Within hybrid DFT (HSE06), CNS2F5 in P-1 is found to have a calculated smallest direct gap of 4.52 eV and a calculated E_gap with SO coupling of 4.45 eV.

As measured, Br2Co (P-3m1) has a band gap of 3.0 eV (film, 1 layer, scanning tunnelling spectroscopy). CdI2-type Br2Co (using the Hubbard-U-corrected r2SCAN-rVV10 structure) was studied in r²SCAN0, where its calculated smallest direct gap equals 4.99 eV.

IrMgO6Pt in P-31c, No. 163 was studied in hybrid DFT (HSE06), where its calculated smallest direct gap equals 1.29 eV.

Experimentally, Sb2SnZn (I-42d) has a band gap of 0.4 eV (chalcopyrite). Within r²SCANh, chalcopyrite-type Sb2SnZn is found to have a calculated smallest direct gap of 0.63 eV.

As measured, S2ScTl (P63/mmc) has a band gap of 1.51 eV (optical). Within hybrid DFT (HSE06), S2ScTl in P63/mmc, No. 194 is found to have a calculated smallest direct gap of 2.65 eV and a calculated E_gap with SO coupling of 1.24 eV.

LiRaP in Pnma was studied in hybrid DFT (HSE06), where its calculated smallest direct gap equals 1.77 eV, its calculated E_gap with SO coupling equals 1.50 eV and its calculated smallest direct gap including spin–orbit coupling (SOC) equals 1.75 eV.

Within hybrid DFT (HSE06), Zn4MnSe5 in R3m is found to have a calculated smallest direct gap of 2.49 eV.

NaCo(SO4)F·2H2O in P21/m, No. 11 was studied in hybrid DFT (HSE06), where its calculated smallest direct gap equals 5.10 eV.

As measured, SrTiO3 (I4/mcm) has a band gap of 3.26 eV (perovskite, single crystal, 3 K, optical absorption). Within hybrid DFT (HSE06), tetragonal SrTiO3 in I4/mcm is found to have a calculated smallest direct gap of 3.41 eV.

CuGaHg2S4 in I-4, No. 82 was studied in DFT (r2SCAN), where its calculated smallest direct gap equals 0.18 eV and its calculated E_gap with SO coupling equals 0.14 eV.

O6Sc2Sr3 in I4/mmm, No. 139 was studied in hybrid DFT (HSE06), where its calculated smallest direct gap equals 4.04 eV.

Within r²SCAN+rVV10, K4Se8Sn3 in Ccce, No. 68 is found to have a calculated smallest direct gap of 1.88 eV and a calculated E_gap with SO coupling of 1.81 eV.